Computed values

At the r2SCAN meta-GGA level, tetragonal RhCrV2 (space group P4/mmm) shows a slope of ln(magnetic moment) vs. ln(volume) of 5.52 and a K of 155 GPa. According to r2SCAN meta-GGA, La3Zn2Al7 (space group R-3m) has an electronic DOS at the Fermi energy of 0.27 per eV per atom. Measurements on Al5Co2 (P63/mmc) find a Debye temperature of 601 K (single crystal, calorimetric, relaxation calorimetry). According to r2SCAN meta-GGA, hexagonal Al5Co2 (space group P63/mmc) (remark: metallic, and in good metals electrons carry most of the heat) has a Pugh's ratio B/G of 1.47, a longitudinal wave speed cL of 7.72 km/s, a transverse sound velocity of 4.61 km/s, a Debye-averaged speed of sound of 5.11 km/s, a Debye temperature θD of 639 K and a κ_min of 1.7 W/(m·K). According to r2SCAN + SOC, electrons in TiSn2O4 (space group P42/mbc) (remark: The undoped crystal's own electrons and holes change the coefficient by 10 μV/K or more up to 10¹⁸ per cm³ at 900 K, and the second set's often at heavier doping and lower temperature too. Those values hang on the gap, and on giving electrons and holes the same relaxation time. r2SCAN usually makes a gap too narrow) has a Seebeck coefficient at 600 K and a carrier concentration of 1e+18 cm⁻³ of -713 uV/K, a Seebeck coefficient at 600 K and a carrier concentration of 1e+19 cm⁻³ of -515 uV/K, a Seebeck coefficient at 600 K and a carrier concentration of 1e+20 cm⁻³ of -321 uV/K and a Seebeck coefficient at 600 K and a carrier concentration of 1e+21 cm⁻³ of -144 uV/K.